DFT results

Q: What does HSE06 give for ordered Ba0.5Sr0.5CuSF in P4mm?
A: The V/N is 18.1 Å3/atom.

Q: What does r2SCAN give for Li3MnNb4O12 in P1?
A: The V/N is 10.9 Å3/atom.

Q: What does rev-vdW-DF2 give for HfZr2S3Te3 in Cm?
A: The V/N is 26.4 Å3/atom.

Task: estimate the PET-OMat-S+D3(BJ) (machine-learned potential) result for Pb3Hg3SeTe5 in Pmm2.
Answer: V/N 39.9 Å3/atom

Task: estimate the r2SCAN+U result for TiWO4 in P2/m.
Answer: V/N 11.0 Å3/atom

Q: What does rVV10 give for 1T-PdS2?
A: The V/N is 18.3 Å3/atom.
Experiment gives PdS2 (Pbca) a volume of 18.99 Å³/atom (diffraction).

Task: estimate the r2SCAN+rVV10 result for C6H15ClN2O in P21.
Answer: V/N 8.8 Å3/atom

Task: estimate the r2SCAN result for MgAgGa in Immm.
Answer: V/N 18.0 Å3/atom

Q: What does PET-OMAD-S (machine-learned potential) give for Li2Pb2S3 in C2/m?
A: The V/N is 22.4 Å3/atom.

Task: estimate the PBEsol result for AlIn3NPAs2 in Pmm2.
Answer: V/N 22.5 Å3/atom

Q: What does rVV10 give for Hg2C2P3N in P21?
A: The V/N is 22.7 Å3/atom.

Q: What does r2SCAN give for Mn3Zn7 in C2/m?
A: The V/N is 14.0 Å3/atom.

Q: What does r2SCAN+U give for Y2FeSbO7 in Imma?
A: The V/N is 12.2 Å3/atom.

Q: What does LDA give for CaCsSCl in R3m?
A: The V/N is 28.4 Å3/atom.

Q: What does r2SCANh give for CaHgTi2O6 in Cmcm?
A: The V/N is 11.1 Å3/atom.

Q: What does MACE-MPA-0 (machine-learned potential) give for ordered Ta0.5Nb0.5W0.5Mo0.5 in P4mm?
A: The V/N is 17.0 Å3/atom.

Q: What does r2SCAN give for Ni2Pd3Ag in P4/mmm?
A: The V/N is 14.0 Å3/atom.

Task: estimate the LDA result for CuIn4 in Pm-3m.
Answer: V/N 25.1 Å3/atom

Q: What does PBEsol give for CsYHgBr6 in P312 (pressure: 2 GPa)?
A: The V/N is 34.3 Å3/atom.

Task: estimate the r2SCAN result for NbGa in P21/m.
Answer: V/N 16.5 Å3/atom

Q: What does r2SCAN give for Zn4Ga in R-3m?
A: The V/N is 15.1 Å3/atom.

Task: estimate the r2SCAN+rVV10 result for Ba5Bi2O2 in C2/m.
Answer: V/N 34.2 Å3/atom

Q: What does PBEsol give for Sc2AlN3 in I4/mmm (pressure: 4.5 GPa)?
A: The V/N is 10.1 Å3/atom.

Task: estimate the PBEsol result for orthorhombic AgInS2.
Answer: V/N 23.9 Å3/atom
In experiments on AgInS2 (Pna21), the volume is 24.22 Å³/atom (diffraction).